Simulation summary

According to HSE06, HgGaSeBr (space group P3m1) has a calculated band gap of 1.55 eV.

According to HSE06, Sc2HfIn (space group P4/mmm, No. 123) has a calculated band gap of 0.00 eV.

At the G0W0 from HSE06 level, BiTeCl (space group P6_3mc, No. 186) (on the r2SCAN+rVV10 structure) shows a calculated band gap of 2.18 eV. In experiments on it, the band gap is 0.7 eV (polar hexagonal layered, optical spectroscopy).

At the HSE06 level, NaBi2IrO6 (space group P2_1/c, No. 14) shows a calculated band gap of 1.42 eV.

According to QSGW, KBeAs (space group P-6m2) has a calculated band gap of 2.23 eV.

According to G0W0 with spin-orbit coupling, HgGa4As4S (space group R3m, No. 160) has a calculated band gap of 1.08 eV.

According to PBEsol, TlBi2 (space group P6/mmm, No. 191) has a calculated band gap of 0.00 eV. In experiments on it, the band gap is 0 eV (a metal, no gap).

According to r2SCAN+SOC, TiPt5 (space group Cmmm, No. 65) has a calculated band gap of 0.00 eV.

According to HSE06+D3(BJ), AgBrCl (space group P21/m) (+2% uniaxial strain along [010]) has a calculated band gap of 0.00 eV.

According to mTASK, the (11-20) surface of MgCu2Se2 (space group R-3m) (15.7 Å film) has a calculated band gap of 1.71 eV.

At the HSE06 level, NaOsCl6 (space group P42/m) shows a calculated band gap of 2.27 eV.

According to r2SCAN+rVV10, Y5Sb2 (space group C2/c, No. 15) has a calculated band gap of 0.00 eV.

At the HSE06 level, Rh3InSnS2 (space group R-3m) shows a calculated band gap of 0.00 eV.

At the HSE06 level, Tl3PbU3Se8 (space group R-3m) shows a calculated band gap of 0.74 eV.

At the evGW0 level, Ba4Y3F17 (space group P1, No. 1) shows a calculated band gap of 11.47 eV.

At the HSE06 level, HfTi3V2Ta4C10 (space group Pm, No. 6) shows a calculated band gap of 0.00 eV.